[r²SCAN shifted to the HSE06 gap] CaRuO4 (Pbcn): refractive index at 589 nm (along a) = 2.72, refractive index at 589 nm (along b) = 2.73, refractive index at 589 nm (along c) = 3.09
[r²SCAN+U] NiP2O7 (P2_1), evaluated at temperature T = 600 K: lattice thermal conductivity (a) = 3.4 W/(m K), lattice thermal conductivity (b) = 2.2 W/(m K), lattice thermal conductivity (c) = 2.6 W/(m K)
[r2SCAN] ScVN2 (P6_3/mmc): elastic constant (C11) = 527 GPa, elastic constant (C12) = 151 GPa, elastic constant (C13) = 118 GPa, elastic constant (C33) = 628 GPa, elastic constant (C44) = 186 GPa
[r2SCAN] HoHg3 (P6_3/mmc): colour CIELAB (L*) = 85, colour CIELAB (a*) = 3, colour CIELAB (b*) = 6, colour CIELAB (C*) = 6
[HSE06] Sr2CuO3 (distrontium cuprate) (Immm): calculated least direct gap = 3.45 eV [experiment: optical gap 1.5 eV (roughly, the absorption edge, at an unstated temperature)]
[r2SCAN] V2ReMn (P4/mmm): largest atomic moment = 2.76 μB, magnetisation = 0.07 T, size of the spin polarisation at Fermi level = 31 %
[HSE06] non-crystalline LaAlO3, boron interstitial (B_i), average over sites (remark: this method missed its lab check; a learned potential made the glass; only 1 of 6 sites gave a value): vertical level above valence band (charge +2 to +1) = 5.09 eV, vertical level below conduction band (charge +2 to +1) = 0.28 eV
[r²SCAN+U] MnSe3O9 (Cc): field gradient Vzz (Mn) = 2.64 ×10²¹ V/m², field gradient's asymmetry (Mn) = 0.38, quadrupole coupling size (Mn) = 21.1 MHz, highest NQR line (Mn) = 6.15 MHz
[r2SCAN] FeCoPdPt (I-4m2): resistivity times mean free path along worst axis = 11.8 ×10⁻¹⁶ Ω m², spin polarisation of current = 57 %
[r²SCAN+rVV10 with HSE06 band edges] C12H10CdN2O8 (P2/c), N vacancy (remark: Its formation energy is below zero at every Fermi level, so either the crystal takes up this defect in bulk, or a competing phase that would limit it isn't listed): transition level above valence band (+1/0) = 1.62 eV, transition level below conduction band (+1/0) = 1.91 eV, transition level above valence band (0/-1) = 3.08 eV, transition level below conduction band (0/-1) = 0.45 eV
[r²SCAN+rVV10] stannite Cu2CdSiTe4, neutral tellurium monovacancy (VTe), Te-rich chemical potentials: formation energy = 2.42 eV
[r²SCAN+rVV10] Ba2MgBi3 (Pnma): nearest neighbours (Mg–Bi) = 2.97 Å, nearest neighbours (Bi–Bi) = 2.99 Å, nearest neighbours (Ba–Bi) = 3.55 Å